Crystal  Symmetry  measured  Method  Result
scandium aluminum boride (Sc$_3$AlB$_4$)  Pmmm, no. 47  -  DFT (PBEsol)  rigidity modulus 139 GPa; tensile modulus 319 GPa
niobium nickel boride (NbNi$_4$B$_2$)  Cmmm, no. 65  -  r2SCAN meta-GGA  rigidity modulus 128 GPa; tensile modulus 329 GPa; Poisson's ratio (μ) 0.29; density ρ 8.41 g/cc; bulk modulus of elasticity 260 GPa; A$_U$ 0.71
SrLa2B15H2  I4/mmm  -  DFT (PBEsol)  rigidity modulus 100 GPa; tensile modulus 238 GPa
B2 VFe  -  shear modulus 65.6 GPa (ultrasonic pulse-echo)  r2SCAN meta-GGA  rigidity modulus 94 GPa; tensile modulus 221 GPa
Co-Rh compound Co$_4$Rh  I4/m, no. 87  -  r2SCAN meta-GGA  rigidity modulus 97.2 GPa; tensile modulus 253 GPa; Poisson's ratio (μ) 0.30; density ρ 9.60 g/cc; bulk modulus of elasticity 213 GPa; A$_U$ 1.7
Y2RhSi3  P6/mmm  -  r2SCAN meta-GGA  rigidity modulus 68.9 GPa; tensile modulus 171 GPa; Poisson's ratio (μ) 0.24; density ρ 5.27 g/cc; bulk modulus of elasticity 103 GPa; A$_U$ 0.49
lanthanum platinum silicide (La$_3$Pt$_4$Si$_2$)  C2/m, no. 12  -  r2SCAN meta-GGA  rigidity modulus 30.3 GPa; tensile modulus 83.3 GPa; Poisson's ratio (μ) 0.38; density ρ 10.3 g/cc; bulk modulus of elasticity 108 GPa; A$_U$ 0.50
scandium gallium sulfide (ScGa$_3$S$_6$)  R3, no. 146  -  r2SCAN meta-GGA  rigidity modulus 27 GPa; tensile modulus 73 GPa
Mg-Au-In compound Mg$_5$Au$_3$In  P6$_3$/mcm, no. 193  -  r2SCAN meta-GGA  rigidity modulus 17.7 GPa; tensile modulus 49.0 GPa; Poisson's ratio (μ) 0.39; density ρ 8.05 g/cc; bulk modulus of elasticity 71.6 GPa; A$_U$ 2.2
NaTlO2  R-3m  -  r2SCAN meta-GGA  rigidity modulus 43.7 GPa; tensile modulus 113 GPa; Poisson's ratio (μ) 0.29; density ρ 8.02 g/cc; bulk modulus of elasticity 85.7 GPa; A$_U$ 0.44
LaCoPO  P4/nmm, no. 129  -  r2SCAN meta-GGA  rigidity modulus 57.9 GPa; tensile modulus 147 GPa; Poisson's ratio (μ) 0.27; density ρ 6.22 g/cc; bulk modulus of elasticity 107 GPa; A$_U$ 0.41
MgB$_2$C$_6$  F222, no. 22  -  r2SCAN meta-GGA  rigidity modulus 99 GPa; tensile modulus 244 GPa